r2SCAN run on LaPt4In (Cmmm) finished: permittivity at 633 nm (ε1) = -4.9, permittivity at 633 nm (ε2) = 23
r2SCAN+rVV10 run on Pm-3m FeNi3(111) on Fm-3m Xe(111) finished: shortest distance across = 3.57 Å, interface dipole = 0.620 eV
HSE06 with r2SCAN's spin-orbit shift run on monolayer MoSe₂ stacked on monolayer WS₂ finished: theoretical lower sheet's gap = 2.044 eV, theoretical upper sheet's gap = 1.795 eV
r2SCAN run on ordered Zr₀.₅Ti₀.₅Pt₃ (#194) finished: interband ε2 (3 eV) = 30, interband ε2 (5 eV) = 10
r2SCAN run on NbTi₂Si₂ (#127) finished: permittivity at 633 nm (ε1) = 3.8, permittivity at 633 nm (ε2) = 19
SG4 run on TlIrTe2 (P-3m1), on the lattice of KIrTe2 finished: lowest optical phonon at the zone centre (negative if imaginary) = 32.51 cm⁻¹
r2SCAN+rVV10 run on ordered K₀.₅Na₁.₅ZrSe₃ (#12) finished: field gradient Vzz (K) = 0.97 ×10²¹ V/m², field gradient's asymmetry (K) = 0.03, quadrupole coupling size (K) = 1.41 MHz, highest NQR line (K) = 0.704 MHz, field gradient Vzz (Zr) = -1.26 ×10²¹ V/m², field gradient's asymmetry (Zr) = 0.13
r2SCAN+rVV10 run on GdCl₃ (#63) finished: magnetisation = 0.85 T; vs measured: GdCl3 (P63/m): saturation magnetisation 0.845 T (maximum (low-temperature limit) value)
r2SCAN run on Ga₄ZnMn₅ (#123) finished: volume = 14.1 Å³/atom
rev-vdW-DF2 run on ordered TiS₀.₅Se₁.₅ (#2) finished: density of states within about 0.4 eV of the Fermi level = 0.293 states/eV per atom
r2SCAN run on Sn₄CuPdBa₂ (#38), 119Sn Mössbauer effect finished: mean isomer shift against CaSnO3 or SnO2 = 2.06 mm/s
r2SCAN with HSE06 band edges run on Sr₂GeO₄ (#14), N atom occupying an O lattice site, 4e (0.28, 0.52, 0.06), under optimal growth conditions for forming this defect finished: formation energy with Fermi level at valence band top (charge +3) = -1.46 eV, formation energy with Fermi level at valence band top (charge +2) = -0.96 eV, formation energy with Fermi level at valence band top (charge 0) = 2.26 eV, formation energy with Fermi level at valence band top (charge -1) = 5.30 eV
r2SCAN run on Ta₄CuSe₈ (#194) finished: field gradient Vzz (Cu) = 1.28 ×10²¹ V/m², field gradient's asymmetry (Cu) = 0.00, quadrupole coupling size (Cu) = 6.81 MHz, highest NQR line (Cu) = 3.41 MHz
r2SCAN+rVV10 run on Ta₃AlC₂(0001) on cubic TaN(100), fit 2 finished: work of separation = 3.67 J/m², shortest distance across = 2.20 Å, contact potential = 1.95 eV
PBEsol run on LaCaAsS (#160) (remark: doubtful) finished: mean electronic relative permittivity = 10.26, long-wavelength refractive index (mean over directions) = 3.203
r2SCAN run on phenakite-type BeLi₂F₄ finished: formation energy = -3.33 eV/atom; vs measured: formation enthalpy -2273 kJ/mol (298 K, Kubaschewski's thermochemical tables)
r2SCAN+rVV10 with HSE06 band edges run on BiYSe₃ (#11), Zr atom occupying an Y lattice site, at the chemical potential limit most favorable to the defect finished: formation energy with Fermi level in mid gap = 0.13 eV
r2SCAN run on Pd8GaSn2 (Immm) finished: resistivity times mean free path along worst axis = 16.8 ×10⁻¹⁶ Ω m²
r2SCAN run on Au₃AgSr₄ (#25) finished: formation energy = -0.69 eV/atom
HSE06 run on IrBaF₆ (#166) finished: sizes of the largest moments within atomic spheres (Ir) = 0.54 μB
rVV10 run on Pt₄SnSe₁₀ (#164) finished: formation energy = -0.34 eV/atom
r2SCAN+rVV10 with HSE06 band edges run on MgF₂(110)/AlN(101̄0) heterostructure finished: valence offset (film less substrate) = -4.07 eV, conduction offset (film less substrate) = -0.0801 eV
r2SCAN+rVV10 with HSE06 band edges run on BiPS₄ (#73), O atom occupying a S lattice site, 16f (0.24, 0.17, 0.09), growth conditions giving the lowest defect formation energy finished: formation energy with Fermi level in mid gap = 0.37 eV
r2SCAN run on La2NiGaSe5 (Cmc21) finished: bulk over shear modulus = 1.81, longitudinal sound speed = 3.88 km/s, transverse sound speed = 2.19 km/s, mean sound speed = 2.43 km/s, Debye temperature = 248 K, minimum lattice thermal conductivity = 0.54 W/(m K)
SCAN run on GaIn₂AsSb₂ (#8) finished: theoretical band gap = 0.00 eV
r2SCAN+rVV10 with HSE06 band edges run on C₁₅H₁₀Cl₂O (#2), vacant C site, 2i site at (0.42, 0.48, 0.32) finished: unpaired electrons (charge +1) = 1, unpaired electrons (charge 0) = 0.00
r2SCAN run on CuMnTi₂ (#123) finished: field gradient Vzz (Ti) = 1.21 ×10²¹ V/m², field gradient's asymmetry (Ti) = 0.00, quadrupole coupling size (Ti) = 7.23 MHz, highest NQR line (Ti) = 1.55 MHz, field gradient Vzz (Mn) = 2.55 ×10²¹ V/m², field gradient's asymmetry (Mn) = 0.00
r2SCAN run on Dy2Cu3Ga (Cm), (20-1) surface finished: surface energy = 1.12 J/m2
r2SCAN run on Nb₂Sr₂O₅N (#123) finished: mean Bader basin volume (Sr) = 16.4 Å³, mean Bader basin volume (Nb) = 9.4 Å³, mean Bader basin volume (O) = 13.1 Å³, mean Bader basin volume (N) = 14.7 Å³
HSE06 run on AuCu2PSe4 (I-42m) finished: theoretical band gap = 0.93 eV
r2SCAN run on Zn₃MgSr₃ (#63) (remark: metallic, and in good metals electrons carry most of the heat) finished: bulk over shear modulus = 2.60, longitudinal sound speed = 3.33 km/s, transverse sound speed = 1.68 km/s, mean sound speed = 1.88 km/s, Debye temperature = 181 K, minimum lattice thermal conductivity = 0.39 W/(m K)
r2SCAN+rVV10 shifted to the HSE06 gap run on AgYSe₂ (#156) finished: refractive index at long wavelengths = 2.62, electronic permittivity = 6.85, refractive index at 589 nm = 2.87, birefringence at long wavelengths = 0.007, birefringence at 589 nm = 0.006, onset of direct absorption at 1 per μm = 2.72 eV